## TiTaCu in P4/nmm, at 9 GPa
GAM results
lowest optical phonon at the zone centre (negative if imaginary): 114.7 cm⁻¹

## monoclinic Y3ScC2 in C2/m
r2SCAN+rVV10 results
electrons outside the atoms per formula unit: 0.07

## monoclinic BaBiAlS4 in P2_1/m
r2SCAN+rVV10 results
remark: elastically unstable
elastic constant (C44): 15.4 GPa
elastic constant (C55): 29.0 GPa
elastic constant (C66): -8.0 GPa
elastic constant (C15): -13.3 GPa
elastic constant (C25): 2.5 GPa
elastic constant (C35): 7.0 GPa

## monoclinic ZnTiNb2O8(010) slab in C2/c
r2SCAN results
surface ionization energy: 7.5 eV

## C8H7NO6 in P21/m
r2SCAN+rVV10 results
shear modulus: 9.6 GPa
Young's modulus: 25.4 GPa
Poisson ratio: 0.33
density: 1.74 g/cm³
hydrostatic bulk modulus: 19.0 GPa
universal anisotropy index: 18

## triclinic Gd4NiHf2O12(10-1) slab in P1
r2SCAN results
adsorption energy of H on an anion: -2.45 eV

## tetragonal ordered Cd0.5Zn0.5GeP2 in I-4, iron-on-germanium substitution (FeGe)
r2SCAN, against HSE06's band edges results
defect's donor level, below the conduction-band bottom: 1.58 eV
defect's acceptor level, above the valence-band top: 0.65 eV
defect's deepest level, from the nearer band edge: 0.65 eV

## monoclinic Y(NO3)3 in P2_1/c, free holes
r2SCAN + SOC results
remark: The holes are so heavy that they may hop rather than move in bands, which the calculation assumes
Seebeck coefficient at 300 K (doping 1e+18 per cm³): 758 μV/K
Seebeck coefficient at 300 K (doping 1e+19 per cm³): 559 μV/K
Seebeck coefficient at 300 K (doping 1e+20 per cm³): 361 μV/K
Seebeck coefficient at 300 K (doping 1e+21 per cm³): 160 μV/K

## orthorhombic ZrTiPt in Imma
PBEsol results
lowest optical phonon at the zone centre (negative if imaginary): 70.88 cm⁻¹
electron-phonon coupling constant λ: 0.557
electrons' mean free path at 300 K: 2.418 nm

## Ba4AsTe2Br in I4/mmm
PBEsol0 results
calculated smallest direct gap: 2.112 eV

## trigonal CsTa3O6(SeO3)2 in P-3m1
r2SCAN results
bulk modulus: 56 GPa

## orthorhombic HfPtSi in Pnma, free holes
r2SCAN + SOC results
remark: The undoped crystal's own electrons and holes change the coefficient by 10 μV/K or more up to 10²⁰ per cm³ at 300 K, up to 10²¹ at 600 K and up to 10²¹ at 900 K, and the second set's often at heavier doping and lower temperature too. Those values, of which some even have their sign reversed, hang on the overlap, and on giving electrons and holes the same relaxation time. HSE06 gives these bands no gap
Seebeck coefficient at 300 K (doping 1e+18 per cm³): -5 μV/K
Seebeck coefficient at 300 K (doping 1e+19 per cm³): -3 μV/K
Seebeck coefficient at 300 K (doping 1e+20 per cm³): 20 μV/K
Seebeck coefficient at 300 K (doping 1e+21 per cm³): 55 μV/K

## 2D heterostructure WSe2/MoSeS
r2SCAN+rVV10 with HSE06 band edges results
remark: this method failed a lab check: barrier for holes
hole barrier from the lower sheet into the upper: -1.017 eV

## 3C-SiC in F-43m, La on Si's site
DD-RSH-CAM results
zero phonon line (hole capture at charge -1): 1.54 eV
relaxation energy (hole capture at charge -1): 0.50 eV
mean phonon energy (hole capture at charge -1): 63 meV
lower bound on the Huang Rhys factor (hole capture at charge -1): 7.9
classical barrier to nonradiative capture (hole capture at charge -1): 0.54 eV
emission peak if radiative (hole capture at charge -1): 1.04 eV

## Zn2MnWO6 in R3
r2SCAN+U results
bulk over shear modulus: 2.39
longitudinal sound speed: 5.70 km/s
transverse sound speed: 2.95 km/s
mean sound speed: 3.31 km/s
Debye temperature: 441 K
minimum lattice thermal conductivity: 1.3 W/(m K)

## rhombohedral LiYTeS in R3m
HSE06 results
calculated least direct gap: 2.91 eV
calculated band gap with spin-orbit coupling: 1.44 eV

## cubic K2LiGaF6 in Fm-3m, nickel-on-lithium substitution (NiLi)
r2SCAN with HSE06 band edges results
remark: further charges may be stable
transition level below conduction band (+3/+2): 8.24 eV
transition level below conduction band (+2/+1): 7.65 eV
transition level above valence band (+1/0): 6.88 eV
transition level below conduction band (+1/0): 2.15 eV

## Mn5Fe4O12 in P-1
r2SCAN+U results
calculated band gap: 0.9 eV

## cubic BPO4 in F-43m
HSE06 results
volume: 13 Å³/atom
observed: BPO4 (P3121): volume 9.48 Å³/atom (diffraction)

## rhombohedral ZnMoH6 in R-3m
N12 results
remark: doubtful: it includes the strain energy of another functional's geometry
energy of formation: 0.5 eV/atom

## monoclinic Tl2Tm2PaSe6 in C2/m
r2SCAN+rVV10 results
remark: 4f levels left out
energy above hull: 24 meV/atom
density: 7.17 g/cm³
net moment without 4f moments: 1 μB per formula unit
formation energy with spin-orbit coupling: -1.549 eV/atom

## Ni3Rh4Ir2 in C2/m
r2SCAN results
bulk modulus: 262 GPa

## orthorhombic Li2Tl2GeTe4 in Fmm2
HSE06 results
calculated band gap: 1.0 eV

## monoclinic Sr7Mn4O13 in P2_1/c
r2SCAN+U results
largest atomic moment: 3.10 μB
magnetisation: 0.00 T
lead of parallel spins over the best other order: -106 meV per magnetic atom

## rhombohedral TiNbMn4 in R3m
r2SCAN results
states at the Fermi level per eV per atom of its element (Ti 3d): 0.92
states at the Fermi level per eV per atom of its element (Nb 4d): 0.98
states at the Fermi level per eV per atom of its element (Mn 3d): 0.64

## amorphous Zr63Zn37 oxide
r2SCAN+rVV10 results
remark: a learned potential made the glass
density: 5.586 g/cm³
Young's modulus: 132.473 GPa
mean coordination of the cations: 5.750
mean bond length: 2.093 Å
formation energy: -3.063 eV/atom

## ZrPt2Al4 in Pnma
r2SCAN results
mean interband ε2 from 800 to 2500 nm: 29

## orthorhombic Rb2PbBr4 in Pbam
r2SCAN+rVV10 results
distance to the next valence band: 0.38 eV

## tetragonal ordered CdSn0.5Ge0.5P2 in I-4
LDA results
energy of formation: -0.1 eV/atom

## SrBi2Ta2O9 in Aea2, Bi vacancy
r2SCAN with HSE06 band edges results
remark: By its imaginary polar vibration the perfect crystal would distort at 0 K, and these numbers are for the undistorted form
transition level above valence band (+2/+1): 0.97 eV
transition level below conduction band (+2/+1): 2.72 eV
transition level above valence band (+1/-3): 1.58 eV
transition level below conduction band (+1/-3): 2.12 eV

## trigonal FeCl3 in P312
r2SCAN+U+rVV10 shifted to the HSE06 gap results
onset of direct absorption at 1 per μm: 2.97 eV
calculated onset above band gap: 0.12 eV
onset of direct absorption at 10 per μm: 3.11 eV
direct absorption at 589 nm: 0.00 per μm
efficiency of an ideal solar cell 0.5 μm thick by direct absorption: 4.8 %

## tetragonal IrCo2Pt(100) slab in P4/nmm, thickness t = 7.4 Å
r2SCAN results
density of states within about 0.2 eV of the Fermi level: 0.981 states/eV per atom
spin polarisation near the Fermi level: -40.62 %
largest spin moment on one atom: 2.154 μB